At the HSE06 hybrid DFT level, Sr2La6Cu3TiO16 in Cmmm, no. 65 shows a calculated lowest direct bandgap of 3.58 eV.

At the HSE06 hybrid DFT level, MnIn3Cl5 in I4/mcm shows a calculated lowest direct bandgap of 2.51 eV.

According to HSE06 hybrid DFT, Sr2(Cl2)(SeO4)2 in C2/m, no. 12 has a calculated lowest direct bandgap of 4.17 eV and a bandgap calculated with spin–orbit coupling (SOC) of 4.10 eV.

According to QSGW with the vertex, KSbSe2 in P-1, no. 2 (r2SCAN+rVV10 optimized structure) has a calculated lowest direct bandgap of 2.61 eV.

At the r2SCAN meta-GGA level, ceria (cerium dioxide) in Fm-3m, no. 225 shows a calculated lowest direct bandgap of 2.30 eV. In experiments on CeO2 (Fm-3m), the smallest direct gap is 3.27 eV (cubic fluorite, powder, UV-vis absorption).

At the r2SCAN meta-GGA level, Sc3WN5 in R-3m, no. 166 shows a calculated lowest direct bandgap of 1.15 eV.

At the HSE06 hybrid DFT level, BiBO3 in R-3c shows a calculated lowest direct bandgap of 4.46 eV.

At the r2SCAN+rVV10 level, Sr2GaSbSe5 in Cmc21 shows a calculated lowest direct bandgap of 1.40 eV and a bandgap calculated with spin–orbit coupling (SOC) of 0.94 eV.

At the HSE06 hybrid DFT level, Sn2TeS in Pmn21, no. 31 shows a calculated lowest direct bandgap of 1.28 eV, a theoretical density of 5.60 g/cm³ and a ΔE vs. competing phases of 34 meV/atom.

At the r2SCAN+rVV10 level, zinc gallium telluride (ZnGa2Te4) in P-42m, no. 111 shows a calculated lowest direct bandgap of 1.01 eV and a bandgap calculated with spin–orbit coupling (SOC) of 0.74 eV. Experiment gives ZnGa2Te4 (defect chalcopyrite, I-4) a band gap of 1.35 eV (298 K, structure assignment uncertain). Experiment gives ZnGa2Te4 (phase not stated) a band gap of 1.35 eV (298 K, structure uncertain).

At the HSE06 hybrid DFT level, Mg2CoV2O8 in Cmce, no. 64 shows a calculated lowest direct bandgap of 3.71 eV.

At the HSE06 hybrid DFT level, Cs3NbF6 in P-1, no. 2 shows a calculated lowest direct bandgap of 2.38 eV.

According to HSE06 hybrid DFT, Ba4PCl5 in Immm, no. 71 has a calculated lowest direct bandgap of 2.38 eV and a bandgap calculated with spin–orbit coupling (SOC) of 2.33 eV.

At the HSE06 hybrid DFT level, MgHgF6 in R-3, no. 148 shows a calculated lowest direct bandgap of 2.94 eV and a bandgap calculated with spin–orbit coupling (SOC) of 2.39 eV.

According to HSE06 hybrid DFT, PaCu5 in F-43m, no. 216 has a calculated lowest direct bandgap of 0.82 eV, a bandgap calculated with spin–orbit coupling (SOC) of 0.26 eV and a calculated SOC-corrected minimum direct gap of 0.61 eV.

At the r2SCAN+U level, barium manganite (BaMnO3) in P63cm, no. 185 shows a calculated lowest direct bandgap of 2.87 eV.